Simulation summary

An O vacancy in YBi(PO4)2 (space group I-4m2) (lattice site 8i, frac. coords [0.32, 0, 0.1]) was studied in r2SCAN with HSE06 band edges (remark: further charges may be stable), where its number of unpaired electrons in the +2 charge state equals 0.00, its number of unpaired electrons in the 0 charge state equals 0.00, its number of unpaired electrons in the -1 charge state equals 1 and its number of unpaired electrons in the -2 charge state equals 0.00.
Within DFT-r2SCAN, Ga substituting for Si in Ti2CSi (space group P63/mmc) (12.5% Ga) is found to have a length of lattice vector a of 3.051 angstrom, a lattice parameter c of 12.86 angstrom, an average of the 6 shortest interatomic distances from the doping site of 2.730 angstrom and a change in cell volume per atom of 0.727 %.
Within DFT-r2SCAN, the (010) face of LiSiB6 (space group Cmce) is found to have a surface formation energy of 2.39 J/m^2.
Cs4(O2)F3 (space group C2/c) was studied in r2SCAN+rVV10, where its CBM effective mass equals 22.00 m₀.
A Sr vacancy in Sr2Hf3O8 (space group C2/m) (at the chemical potential limit most favorable to the defect) was studied in r2SCAN with HSE06 band edges, where its defect formation energy with EF halfway between the VBM and CBM equals 1.52 eV.
An Al-vacancy complex (Al_{Si}–V_{Si}) in silicon was studied in DFT-HSE06, where its E_bind for (Al_{Si}-V_{Si})[+1] from Al_{Si}[-1] + V_{Si}[+2] (isolated defects minus complex) equals 1.63 eV, its E_bind for (Al_{Si}-V_{Si})[0] from Al_{Si}[-1] + V_{Si}[+1] (isolated defects minus complex) equals 1.50 eV, its E_bind for (Al_{Si}-V_{Si})[-1] from Al_{Si}[-1] + V_{Si}[0] (isolated defects minus complex) equals 1.24 eV and its E_bind for (Al_{Si}-V_{Si})[-2] from Al_{Si}[-1] + V_{Si}[-1] (isolated defects minus complex) equals 1.08 eV.
TiV6W (space group Amm2) was studied in DFT-r2SCAN, where its ⟨V_Bader⟩(Ti) equals 10.8 Å³, its ⟨V_Bader⟩(V) equals 13.5 Å³ and its ⟨V_Bader⟩(W) equals 22.6 Å³.
Within DFT-r2SCAN, TiNb2P (space group Cmcm) is found to have a volume-normalised absorption cross-section of a small spherical particle in water over 400–700 nm of 11 μm²/μm³ and a volume-normalised absorption cross-section of a small spherical particle in water over 700–1350 nm of 4.1 μm²/μm³.
Within r2SCAN + SOC, electrons in Bi2WO6 (space group Aea2) is found to have a thermopower at 600 K for a doping level of 1e+18 cm⁻³ of -631 μV K⁻¹, a thermopower at 600 K for a doping level of 1e+19 cm⁻³ of -433 μV K⁻¹, a thermopower at 600 K for a doping level of 1e+20 cm⁻³ of -238 μV K⁻¹ and a thermopower at 600 K for a doping level of 1e+21 cm⁻³ of -69 μV K⁻¹.
amorphous Al19.8Si19.1O47.7N13.4 was studied in r2SCAN+rVV10 (remark: a learned potential made the glass), where its harmonic specific heat at 100 K equals 0.226 kJ/(kg K), its harmonic specific heat at 150 K equals 0.389 kJ/(kg K), its harmonic specific heat at 200 K equals 0.531 kJ/(kg K), its harmonic specific heat at 250 K equals 0.652 kJ/(kg K), its harmonic specific heat at 300 K equals 0.750 kJ/(kg K) and its harmonic specific heat at 400 K equals 0.895 kJ/(kg K).
Within DFT-r2SCAN, SrAu2Al2 (space group I4/mmm) is found to have a bulk modulus B0 of 73 GPa.
tungsten trioxide (space group P3) was studied in DFT-r2SCAN, where its rigidity modulus equals 49 GPa and its modulus of elasticity equals 115 GPa.
Within r2SCAN+rVV10, In3TeCl7 (space group Cm) is found to have a density-of-states mass md* for holes of 2.5 m₀, a valence band effective density of states Nv at 300 K of 9.9e+19 cm^-3 and an energy separation ΔE to the next valence band of 0.00 eV.
MnNi2Pd (space group P4/mmm) was studied in DFT-r2SCAN, where its slope of ln(magnetic moment) vs. ln(volume) equals 0.38 and its K equals 178 GPa.
Within DFT-r2SCAN, Ba2RhN2 (space group I4/mmm) is found to have a bulk modulus B0 of 63 GPa.
Within PBEsol+DMFT, a (100) film of Pt4Ni5 (about 8 Å thick ({110} on the underlying cubic axes)) is found to have a maximum dynamically screened moment of a d shell in the paramagnetic state of 0.720 μ_B and an instantaneous d-shell moment (maximum over sites) of 1.059 μ_B.
hexagonal Bi2Ge2Te5 was studied in DFT-HSE06, where its calculated VBM–CBM gap equals 0.99 eV.
RbAcCuO3 (space group C2/m) was studied in DFT-HSE06, where its calculated VBM–CBM gap equals 3.09 eV.
La2Pt3Ga4Al (space group P-4m2) was studied in DFT-r2SCAN, where its real part of the relative permittivity at 633 nm equals -4.3 and its optical dielectric constant (imaginary part, 633 nm) equals 15.
Within evGW0@r2SCAN, coesite (silica) (space group C2/c) is found to have a calculated VBM–CBM gap of 9.21 eV. Experimentally, SiO2 (quartz, P3121) has a band gap of 9.0 eV (approximate).
The (0001) surface of KAs4O6(N3) (space group P6/mmm) (ending in half a plane of K over 3 O, from the bulk band edges) was studied in DFT-HSE06, where its surface ionization potential (IP) equals 5.49 eV.
Within DFT-r2SCAN, V6InGe (space group Pm-3) (remark: With all its spins parallel, the crystal lies 39 meV per spin above this order in r2SCAN, which is far less than in the model. So its spins don't follow the model, and none of these values can be relied on) is found to have a Weiss constant θ of -1110 K.
Within DFT-r2SCAN, La4NiRu2 (space group Fdd2) is found to have a magnitude of e²qQ/h at the Ru site of 106 MHz and a Ru NQR frequency ν_NQR (highest line) of 31.7 MHz.
Within DFT-r2SCAN, Li3Pa3HfSe8 (space group R-3m) is found to have a calculated direct gap Eg^dir of 0.10 eV and a calculated band gap including spin-orbit coupling of 0.06 eV.
silicon disulfide (space group P3_221) (under an applied pressure of 4.5 GPa) was studied in DFT (LDA) (remark: without LO-TO splitting), where its highest phonon wavenumber at q = 0 (without LO–TO splitting) equals 559 cm^-1. In experiments on SiS2 (bulk chain structure of edge-sharing tetrahedra, Ibam) at ambient pressure, the highest zone-centre phonon is 630 cm⁻¹ (Raman).
Within DFT-r2SCAN, Hf2CuAl3 (space group R-3m) is found to have a TC of 37 K, a T_ord (mean field) of 75 K, a Weiss constant θ of 75 K and a magnon bandwidth W of 268 meV.
Within DFT-r2SCAN, Y3AgAu2In3 (space group P-62m) is found to have a magnitude of e²qQ/h at the In site of 108 MHz and an In NQR frequency ν_NQR (highest line) of 18.0 MHz.
Within DFT-r2SCAN, GdZnAl (space group P6_3/mmc) is found to have a wavelength of the dip in R(λ) of 440 nm and a R_min at the reflectivity dip of 40 %.
Within r2SCAN+U, Ce3Th3O11 (space group Pm) (remark: One compound that might be among its lowest competing phases, Ce16O27 (from the Materials Project, space group P1, with 86 atoms in its primitive cell), went uncalculated, so the energy above the hull may be too low) is found to have an energy above the convex hull of 27 meV/atom.
Within DFT-r2SCAN, dhcp gold is found to have a product of resistivity and electron mean free path along the least favourable axis of 10.6 ×10⁻¹⁶ Ω m².
AlSbO4 (space group Pnc2) was studied in DFT-r2SCAN, where its Pugh's ratio B/G equals 1.75, its P-wave velocity VP equals 8.18 km/s, its transverse wave speed cT equals 4.66 km/s, its mean sound velocity vm equals 5.18 km/s, its Debye characteristic temperature equals 714 K and its amorphous limit of the lattice thermal conductivity equals 2.1 W/m-K.
Within DFT-r2SCAN, Er6Co2Ga (space group Immm) is found to have a Curie–Weiss temperature excluding 4f moments of 203 K.